Calculated properties

According to r²SCAN shifted to the HSE06 gap, Si (silicon) (Cm) has a n(589 nm) at 15° from c of 3.73, an index of refraction at 11° to the a-axis for a wavelength of 589 nm of 3.85 and a refractive index n$_b$ at 589 nm of 3.87. Experiment gives Si (Fd-3m) a refractive index of 3.49 (at 1350 nm).
According to DFT-r2SCAN, V$_2$EuBa$_2$O$_8$ (R$\bar{3}$m) has a magnetic moment of 0.54 μB/atom.
According to r²SCAN+rVV10, tetragonal Sn(100) on an orthorhombic HfSi(001) substrate has a work of separation W$_{sep}$ of 1.72 J/m², a shortest distance across the interface of 2.73 Å and a ΔΦ (Sn relative to HfSi) of 0.305 eV.
According to EV93, Co$_2$BC (P$\bar{6}$m2) has an average DOS within approximately ±0.4 eV of the Fermi level of 0.541 states/eV per atom.
At the r²SCAN+rVV10 level, cubic Fe(110) on a monoclinic HfO$_2$(10$\bar{1}$) substrate (remark: this method failed a lab check: work of separation) shows a work of separation W$_{sep}$ of 1.96 J/m².
At the DFT-r2SCAN level, InZnAgF$_6$ (P$\bar{3}$1c) shows an E$_{hull}$ of 37 meV per atom, a cohesive energy of 3.68 eV per atom and a ρ$_{calc}$ of 5.08 g/cm^3.
At the DFT-r2SCAN level, Sn$_2$Pb$_2$LiK$_3$ (Cmcm) shows an average Bader charge of K of 0.76 e, an average Bader charge of Li of 0.86 e, an average Bader charge of Pb of -0.72 e and an average Bader charge of Sn of -0.85 e.
According to DFT-HSE06, monoclinic silver carbonate (biaxially strained by +1.5% in the (010) plane) has a calculated E$_{gap}$ of 2.13 eV. Experiment gives Ag2CO3 (P21/m) an optical gap of 2.36 eV (from a Tauc plot for an indirect gap, at an unstated temperature, by diffuse reflectance, on a powder).
According to DFT-r2SCAN, GaIr$_2$LaCa (Imm2) has a resistivity × MFP, worst axis of 34.4 ×10⁻¹⁶ Ω m².
According to r²SCAN + spin-orbit coupling, Fe2Co3 (I4/mmm) has a spin magnetization of 2.32 T.
At the OFR2 level, NiAs-type SnPt (P6$_3$/mmc) shows an average DOS within approximately ±0.2 eV of the Fermi level of 0.362 states/eV per atom and a mean Fermi velocity ⟨v$_F$⟩ of 9.836 10⁵ m/s.
At the r²SCAN+rVV10 with HSE06 band edges level, the trigonal SiO$_2$(10$\bar{1}$0)/tetragonal SnO$_2$(100) heterointerface shows a barrier height for holes going from SiO$_2$ to SnO$_2$ of -0.37 eV and a barrier height for electrons going from SnO$_2$ to SiO$_2$ of 4.64 eV.